formula	value (experimental) [J/mol]
SrO (Fm-3m): Enthalpy part of the subregular interaction parameter at the Ca-rich end (x → 1) of rock-salt CaxSr1-xO, from a fit to the measured miscibility-gap boundary: excess Gibbs energy of mixing = x(1-x)[(27040 - 5.82 T)x + (24915 - 5.34 T)(1-x)] J/mol, x being the Ca fraction; positive means that mixing of SrO and CaO is endothermic	27040
Li (Fm-3m): Enthalpy of the martensitic transformation of Li, H(bcc) minus H(close-packed phase, taken as hcp, later identified as mainly 9R), ±25 J/mol; assessed from Martin's measured 43.5 J/mol with 80% of the sample taken as transformed; positive means bcc lies higher	54
Be (Im-3m): Enthalpy of the hcp to bcc transformation of beryllium at its transition (1538 K, ambient pressure), H(bcc) minus H(hcp); positive means hcp lies lower (Abey's 1984 measurement)	7950
Li (Im-3m): Enthalpy of the complete martensitic transformation of Li at ambient pressure, H(bcc) - H(close-packed); positive means the close-packed phase (listed as hcp, later found to be faulted 9R) lies lower. Uncertainty 25 J/mol. Reassessed from Martin's 1960 calorimetry: 43.5 J/mol absorbed, with 80% of the sample assumed transformed	54
PbO (P4/nmm, powder, tetragonal litharge to orthorhombic massicot, 298 K): PbO(litharge) -> PbO(massicot), difference of formation enthalpies at 298 K	1648
Cu (Fm-3m, powder, 823 K): Partial molar Gibbs free energy of In (RT ln of its activity, including the ideal mixing entropy) in fcc Cu with 5 at.% In at 823 K, per mole of In, relative to liquid In (negative means dissolving is favourable)	-23810
Cr (Im-3m, 1725 K): Maximum molar enthalpy of mixing of the bcc Cr-Fe solid solution, at 53.1 at.% Cr (46.9 at.% Fe) and 1725 K; positive is endothermic	4780
V2O3 (R-3c): Latent heat absorbed on heating through the first-order transition from the antiferromagnetic insulator (monoclinic) to the paramagnetic metal (corundum structure), per mole of V2O3; positive means the antiferromagnetic phase is lower in enthalpy. It includes the simultaneous structural and metal-insulator changes	1650